Simulation summary

With r2SCAN meta-GGA, we obtain for Pt5SiSb (P4/mmm, no. 123) an energy above the convex hull of 58 meV per atom, a cohesive energy E_c of 5.53 eV per atom, an electronic DOS g(E_F) of 0.43 per eV per atom, a Sommerfeld constant without mass enhancement of 7.14 mJ/(mol K²), a calculated density of 16.55 g/cm^3 and an E_form (SOC) of -0.387 eV per atom.

In experiments on Ni2TiSn (Fm-3m), the Sommerfeld coefficient is 6.88 mJ/(mol K²) (Heusler), the density is 8.35 g/cm³ (AlCu2Mn type, powder, X-ray density) and the formation enthalpy is -187 kJ/mol (298 K, direct reaction calorimetry). Calculations on Ni2TiSn (Fm-3m) with r2SCAN meta-GGA yield an energy above the convex hull of 55 meV per atom, a cohesive energy E_c of 4.74 eV per atom, an electronic DOS g(E_F) of 0.58 per eV per atom, a Sommerfeld constant without mass enhancement of 5.48 mJ/(mol K²), a calculated density of 8.45 g/cm^3 and an E_form (SOC) of -0.427 eV per atom.

With r2SCAN meta-GGA, we obtain for aluminate sodalite Al6Sr4O12S a C_v(50 K) of 87 J/(mol K), a C_v(100 K) of 191 J/(mol K), a C_v(200 K) of 329 J/(mol K), a C_v(298 K) of 412 J/(mol K), a C_v(600 K) of 518 J/(mol K) and a C_v(1000 K) of 552 J/(mol K).

Calculations on francium sodium ytterbium iodide (Fr2NaYbI6) (Fm-3m, no. 225) with r2SCAN+rVV10 yield an energy above the convex hull of 5 meV per atom, an electronic DOS g(E_F) of 0.69 per eV per atom, a Sommerfeld constant without mass enhancement of 16.3 mJ/(mol K²), a calculated density of 5.28 g/cm^3 and an E_form (SOC) of -1.575 eV per atom.

Calculations on V3Zn3Al (P63/m) with r2SCAN meta-GGA yield a cohesive energy E_c of 3.26 eV per atom, an electronic DOS g(E_F) of 0.59 per eV per atom, a Sommerfeld constant without mass enhancement of 9.73 mJ/(mol K²) and a calculated density of 6.35 g/cm^3.

With r2SCAN meta-GGA, we obtain for vanadium gallium nitride (V3GaN) (Pm-3m, no. 221) an energy above the convex hull of 72 meV per atom, a cohesive energy E_c of 5.03 eV per atom, an electronic DOS g(E_F) of 0.71 per eV per atom, a Sommerfeld constant without mass enhancement of 8.30 mJ/(mol K²) and a calculated density of 6.35 g/cm^3.

Calculations on Hf3CN2 (Immm, no. 71) with r2SCAN meta-GGA yield an energy above the convex hull of 2 meV per atom, a cohesive energy E_c of 7.73 eV per atom, an electronic DOS g(E_F) of 0.25 per eV per atom, a Sommerfeld constant without mass enhancement of 3.54 mJ/(mol K²), a calculated density of 13.38 g/cm^3 and an E_form (SOC) of -1.678 eV per atom.

With r2SCAN meta-GGA, we obtain for Sr2Au2Sn3 intermetallic (Cmcm, no. 63) an energy above the convex hull of 76 meV per atom, a cohesive energy E_c of 3.51 eV per atom, an electronic DOS g(E_F) of 0.34 per eV per atom, a Sommerfeld constant without mass enhancement of 5.67 mJ/(mol K²), a calculated density of 8.07 g/cm^3 and an E_form (SOC) of -0.625 eV per atom.

With r2SCAN meta-GGA, we obtain for Ti2Ni2Sb (P4/mbm) an energy above the convex hull of 102 meV per atom, a cohesive energy E_c of 4.68 eV per atom, an electronic DOS g(E_F) of 0.46 per eV per atom, a Sommerfeld constant without mass enhancement of 5.45 mJ/(mol K²), a calculated density of 7.48 g/cm^3 and an E_form (SOC) of -0.437 eV per atom.

Calculations on Mn5FeCo6 intermetallic (Cmmm, no. 65) with r2SCAN meta-GGA yield an energy above the convex hull of 60 meV per atom, a cohesive energy E_c of 4.24 eV per atom, an electronic DOS g(E_F) of 0.71 per eV per atom, a Sommerfeld constant without mass enhancement of 20.2 mJ/(mol K²) and a calculated density of 8.26 g/cm^3.

Calculations on a (1 1 0)-oriented surface of NbIr8 intermetallic (I4/mmm, no. 139) (5.8 Å thin film) with PBEsol+DMFT yield a Sommerfeld coefficient of 26.118 mJ/(mol K²).

Calculations on Co2Fe7 (P-31m) with PBEsol+DMFT yield a Sommerfeld coefficient of 65.529 mJ/(mol K²).